DFT results

According to r²SCAN, non-crystalline Hf58Cu42 (remark: a learned potential made the glass) has a states at Fermi level of 0.78 per eV per atom and a bare Sommerfeld coefficient of 2.2 ×10⁻⁴ k_B/K per atom.
At the r²SCAN level, strontium calcium hydride (Sr6CaH12) (R-3, rhombohedral) shows an energy above hull of 60 meV/atom, a cohesive energy of 2.72 eV/atom, a states at Fermi level of 0.22 per eV per atom, an unenhanced Sommerfeld coefficient of 9.9 mJ/(mol K²) and a density of 2.81 g/cm³.
At the r²SCAN level, intermetallic Ca3Pt2In (Immm, orthorhombic) shows an energy above hull of 104 meV/atom, a cohesive energy of 4.13 eV/atom, a states at Fermi level of 0.59 per eV per atom, an unenhanced Sommerfeld coefficient of 8.40 mJ/(mol K²), a density of 7.09 g/cm³ and a formation energy with spin-orbit coupling of -0.757 eV/atom.
According to r²SCAN, intermetallic Ti8NiZn3 (P4/mmm, tetragonal) has an energy above hull of 1 meV/atom, a cohesive energy of 4.09 eV/atom, a states at Fermi level of 0.84 per eV per atom, an unenhanced Sommerfeld coefficient of 23.9 mJ/(mol K²) and a density of 5.63 g/cm³.
According to r2SCAN, harmonic, at constant volume, intermetallic Ba2GaSn3 (P3m1, trigonal) (element: Ga) has a harmonic heat capacity at 298 K by r2SCAN of 146.4 J/(mol K).
According to r²SCAN, Ru2WGa (Fm-3m) has an energy above hull of 83 meV/atom, a cohesive energy of 6.00 eV/atom, a states at Fermi level of 0.96 per eV per atom, an unenhanced Sommerfeld coefficient of 9.00 mJ/(mol K²), a density of 13.31 g/cm³ and a formation energy with spin-orbit coupling of -0.150 eV/atom.
At the r²SCAN level, ThCoC2 (Amm2) shows an energy above hull of 0.0 meV/atom, a cohesive energy of 6.80 eV/atom, a states at Fermi level of 0.48 per eV per atom, an unenhanced Sommerfeld coefficient of 4.52 mJ/(mol K²), a density of 9.96 g/cm³ and a formation energy with spin-orbit coupling of -0.331 eV/atom. Measurements on it find a Sommerfeld coefficient of 8.4 mJ/(mol K²) (from the heat capacity, on a polycrystal).
At the r2SCAN+U level, silver plutonium oxide (AgPuO4) (C2/m, monoclinic) shows an energy above hull of 138 meV/atom, a states at Fermi level of 0.16 per eV per atom, an unenhanced Sommerfeld coefficient of 2.22 mJ/(mol K²), a density of 8.25 g/cm³ and a states at Fermi level with spin-orbit coupling of 0.19 per eV per atom.
At the r2SCAN+U level, AgNiF3 (R-3c) shows a vibrational entropy (50 K) of 18.5 J/(mol K), a vibrational entropy (100 K) of 51.0 J/(mol K), a vibrational entropy (200 K) of 108.0 J/(mol K), a vibrational entropy (298 K) of 150.0 J/(mol K), a vibrational entropy (600 K) of 231.5 J/(mol K) and a vibrational entropy (1000 K) of 294.0 J/(mol K).
At the r²SCAN level, IrPdZn5 (P4/mmm) shows an energy above hull of 98 meV/atom, a cohesive energy of 2.91 eV/atom, a states at Fermi level of 0.31 per eV per atom, an unenhanced Sommerfeld coefficient of 5.11 mJ/(mol K²), a density of 9.82 g/cm³ and a formation energy with spin-orbit coupling of -0.245 eV/atom.
At the r²SCAN level, intermetallic Ag4In2Ga (P3m1, trigonal) shows an energy above hull of 82 meV/atom, a cohesive energy of 2.70 eV/atom, a states at Fermi level of 0.31 per eV per atom, an unenhanced Sommerfeld coefficient of 5.11 mJ/(mol K²) and a density of 9.08 g/cm³.
At the r²SCAN level, intermetallic Rh5IrZn6 (Cmmm, orthorhombic) shows an energy above hull of 15 meV/atom, a cohesive energy of 3.99 eV/atom, a states at Fermi level of 0.53 per eV per atom, an unenhanced Sommerfeld coefficient of 14.9 mJ/(mol K²), a density of 11.4 g/cm³ and a formation energy with spin-orbit coupling of -0.390 eV/atom.